DFT results

Task: estimate the TASK result for β-platinic oxide(110) surface (6.4 Å film).
Answer: valence band maximum below the vacuum level 6.79 eV

Q: What does DFT-HSE06 give for Ag3MgF6(010) surface (P21/c) (a half-occupied layer of F termination above a half-occupied layer of F, Ag, F, AgMg, F, Ag, 2 F, 2 F and Ag, from the bulk band edges)?
A: The valence band maximum below the vacuum level is 7.81 eV.

Task: estimate the r2SCAN+U result for β-bismuth iron oxide(010) surface (a half-occupied layer of BiO termination above O, from the bulk band edges).
Answer: valence band maximum below the vacuum level 5.30 eV

Task: estimate the DFT-HSE06 result for SrBi2O6(10-10) surface (P63/mcm) (a half-occupied layer of SrO2 termination above Bi, from the bulk band edges).
Answer: valence band maximum below the vacuum level 8.31 eV

Q: What does DFT-HSE06 give for Mg2ZnS3(33-1) surface (Cc) (Mg2ZnS3 termination above Mg2ZnS3, from the bulk band edges)?
A: The valence band maximum below the vacuum level is 7.07 eV.

Task: estimate the N12-SX result for BaSrMgAs2(100) surface (Cmc21) (9.0 Å film).
Answer: valence band maximum below the vacuum level 3.50 eV

Task: estimate the DFT-r2SCAN result for Er2Cu2O5(100) surface (Pna21) (a half-occupied layer of O termination above Cu, Er, a half-occupied layer of O, O, 2 O, Er, Cu, Cu, Er, 2 O, O, 2 O, Er, Cu, Cu, Er, 2 O, O, 2 O, Er, Cu, Cu, Er, 2 O and O, from the bulk band edges) (remark: 4f levels left out).
Answer: valence band maximum below the vacuum level 5.77 eV

Q: What does DFT-HSE06 give for Sr2La2Cr3MoO12(11-3) surface (C2/m) (4 O termination above O, from the bulk band edges)?
A: The valence band maximum below the vacuum level is 5.20 eV.

Q: What does r2SCAN+rVV10 give for the (100) surface of Mg3CdTe4 (P-43m) (ending in half a plane of Mg over 2 Te, from the bulk band edges)?
A: The valence band maximum below the vacuum level is 6.98 eV.

Task: estimate the DFT-PBEsol result for CsRbHOCl(010) surface (Cm) (6.5 Å film).
Answer: valence band maximum below the vacuum level 4.40 eV

Q: What does DFT-r2SCAN give for YMoB4(010) surface (Pbam) (B termination above B and Y, from the bulk band edges)?
A: The valence band maximum below the vacuum level is 4.40 eV.

Q: What does DFT-r2SCAN give for the (010) surface of CsSO3F (P21/c) (ending in OF over Cs, from the bulk band edges)?
A: The valence band maximum below the vacuum level is 7.38 eV.

Task: estimate the HISS result for a sheet of In8Te2Se3S3 (Cm) (2 layers) (remark: doubtful).
Answer: valence band maximum below the vacuum level 6.03 eV

Task: estimate the DFT-PBEsol result for a sheet of ordered BiSbS0.5Te2.5.
Answer: valence band maximum below the vacuum level 5.07 eV

Task: estimate the DFT-r2SCAN result for Ag2GeS3(110) surface (Cmc21) (GeS2 termination above Ag, from the bulk band edges).
Answer: valence band maximum below the vacuum level 5.87 eV

Task: estimate the SOGGA result for ordered In0.8Ga0.2As0.6Sb0.4(010) surface (Cm) (6.6 Å film).
Answer: valence band maximum below the vacuum level 4.75 eV

Task: estimate the r2SCAN+rVV10 result for nitrogen(IV) oxide(001) surface (Pnma).
Answer: valence band maximum below the vacuum level 6.73 eV

Task: estimate the DFT-HSE06 result for cubic strontium titanium trioxide(100) surface (Pm-3m) (a half-occupied layer of TiO2 termination above SrO, from the bulk band edges).
Answer: valence band maximum below the vacuum level 6.46 eV
When SrTiO3 (cubic perovskite, Pm-3m) is measured, the surface ionisation energy is 7.5 eV ((001) face, photoelectron spectroscopy).

Q: What does DFT-HSE06 give for Sr2InTaO6(001) surface (C2/m) (a half-occupied layer of In termination above O, from the bulk band edges)?
A: The valence band maximum below the vacuum level is 5.38 eV.

Q: What does DFT-r2SCAN give for Cs2ScCoBr6(10-10) surface (P-3m1) (6.6 Å film)?
A: The valence band maximum below the vacuum level is 3.39 eV.

Task: estimate the DFT-r2SCAN result for sodium tetrahydroaluminate(001) surface (I41/a).
Answer: valence band maximum below the vacuum level 6.78 eV

Q: What does DFT-HSE06 give for wurtzite zinc monoxide(11-20) surface (P63mc) (ZnO termination above ZnO, from the bulk band edges)?
A: The valence band maximum below the vacuum level is 7.02 eV.
As measured, ZnO (P63mc) has a surface ionisation energy of 7.4 eV.

Q: What does DFT-HSE06 give for Ca2Ge3O8(31-1) surface (C2/m) (2 O termination above Ge, from the bulk band edges)?
A: The valence band maximum below the vacuum level is 7.94 eV.

Task: estimate the DFT-HSE06 result for SrGa4O7(110) surface (C2/c) (GaO termination above O, from the bulk band edges).
Answer: valence band maximum below the vacuum level 7.20 eV

Q: What does DFT-r2SCAN give for rock-salt lanthanum monophosphide(100) surface (Fm-3m)?
A: The valence band maximum below the vacuum level is 3.83 eV.

Task: estimate the DFT-r2SCAN result for aluminum(III) oxide(001) surface (P21/c) (5.0 Å film).
Answer: valence band maximum below the vacuum level 7.20 eV

Q: What does DFT-r2SCAN give for the (110) surface of SnWO4 (Pnna) (ending in O over O, O, W and O, from the bulk band edges)?
A: The valence band maximum below the vacuum level is 5.94 eV.

Q: What does DFT-HSE06 give for the (11-20) surface of CaPtF6 (P-31c) (ending in F over 2 F, from the bulk band edges)?
A: The valence band maximum below the vacuum level is 9.38 eV.

Task: estimate the DFT-HSE06 result for LiLa2HO3(011) surface (Immm) (LiH termination above O, from the bulk band edges).
Answer: valence band maximum below the vacuum level 5.75 eV

Q: What does DFT-HSE06 give for K4HgAs2(0001) surface (R-3m) (K termination above As, from the bulk band edges)?
A: The valence band maximum below the vacuum level is 2.78 eV.

Q: What does DFT-HSE06 give for α-trigermanium tetranitride(0001) surface (3 N termination above Ge3N, from the bulk band edges)?
A: The valence band maximum below the vacuum level is 7.61 eV.

Q: What does DFT-HSE06 give for ordered SrSe0.5S0.5(001) surface (P4/mmm) (SrSe termination above SrS, from the bulk band edges)?
A: The valence band maximum below the vacuum level is 5.42 eV.